Computed values

- TiSrN₂ in P4/nmm, C-for-N substitution, Wyckoff 2a (0.75, 0.25, 0), at the chemical potential limit that most favors the defect: r2SCAN with HSE06 band edges defect formation energy of the -1 charge state for E_F at the valence band edge 2.52 eV
- OsScH₅ in Cmcm: r²SCAN m*_DOS (electrons) 2.9 m_e, 300 K effective density of conduction-band states N_C 1.2e+20 cm^-3, energy separation to the next conduction band 0.24 eV, hole effective mass 1.2 m_e, valence band DOS mass 6.6 m_e, 300 K effective density of valence-band states N_V 4.3e+20 cm^-3
- La6MgGe2Se14 in P3: r2SCAN+rVV10 m*_DOS (electrons) 1.5 m_e, 300 K effective density of conduction-band states N_C 4.6e+19 cm^-3, energy separation to the next conduction band 0.29 eV, hole effective mass 0.62 m_e, valence band DOS mass 0.72 m_e, 300 K effective density of valence-band states N_V 1.5e+19 cm^-3
- a-Zr₀.₅₇Mg₀.₂₉La₀.₁₄O₀.₆₅₆N₀.₆₅₆: r2SCAN+rVV10 (remark: a learned potential made the glass) mass density (ρ) 5.09 g/cc
- Ga₂NiV in P4/mmm: r²SCAN shortest Ni–Ga distance 2.51 Å, NN V–V separation 2.69 Å
- Fe6CoGe in R-3m: r²SCAN elastic stiffness constant C11 302 GPa, elastic stiffness constant C12 119 GPa, elastic stiffness constant C13 84.5 GPa, elastic stiffness constant C33 345 GPa, elastic stiffness constant C44 60.3 GPa, elastic stiffness constant C14 -44.7 GPa
- Ce₅CmP₆ in C2/m: r2SCAN+rVV10 Cm–P nearest-neighbor distance 2.91 Å, shortest Ce–P distance 2.93 Å
- AgScSrTe₃ in Cmcm: PBEsol lowest optical phonon frequency at Γ (imaginary shown as negative) 38.68 cm⁻¹
- Cu₅Cr₂O₁₈P₄ in C2/m: r2SCAN+U shortest P–O distance 1.50 Å, shortest Cu–O distance 1.88 Å, shortest Cr–O distance 1.90 Å
- TiZrS₄ in P3̄m1: r2SCAN+rVV10 V_zz(Zr) -2.32 ×10²¹ V/m², electric field gradient asymmetry η at the zirconium nucleus 0.00, absolute value of eQV_zz/h at the zirconium nucleus 9.85 MHz, highest NQR transition frequency for Zr 2.96 MHz, V_zz(Ti) -0.66 ×10²¹ V/m², electric field gradient asymmetry η at the titanium nucleus 0.00
- Mg3RhGa3 in C2/m: r²SCAN elastic stiffness constant C46 2.4 GPa
- Sn₃GeS₈ in P2/m: r2SCAN+rVV10 calculated density 4.25 g/cc, formation energy with respect to competing phases 42 meV per atom, atomization energy per atom 3.70 eV atom⁻¹
- InAl2As3 in Cc, Sn on In's site, in the growth that favours it most: r2SCAN+rVV10 with HSE06 band edges defect formation energy of the +1 charge state for E_F at the valence band edge -0.74 eV, defect formation energy of the 0 charge state for E_F at the valence band edge 0.98 eV, defect formation energy of the -1 charge state for E_F at the valence band edge 2.92 eV
- 1:2 ordered perovskite barium magnesium tantalum oxide: revTPSS mean atomic volume 14 Å³ per atom [measured: volume 13.65 Å³/atom (diffraction)]
- GaHg₂AgS₄ in I4̄2m: r²SCAN first moment of the normalized silver partial phonon density of states 67 cm⁻¹, first moment of the normalized mercury partial phonon density of states 54 cm⁻¹, first moment of the normalized gallium partial phonon density of states 177 cm⁻¹, first moment of the normalized sulfur partial phonon density of states 249 cm⁻¹
- Ag₂Cu₇ in I4/mmm: r²SCAN elastic stiffness constant C11 179 GPa, elastic stiffness constant C12 105 GPa, elastic stiffness constant C13 140 GPa, elastic stiffness constant C33 143 GPa, elastic stiffness constant C44 75.0 GPa, elastic stiffness constant C66 56.9 GPa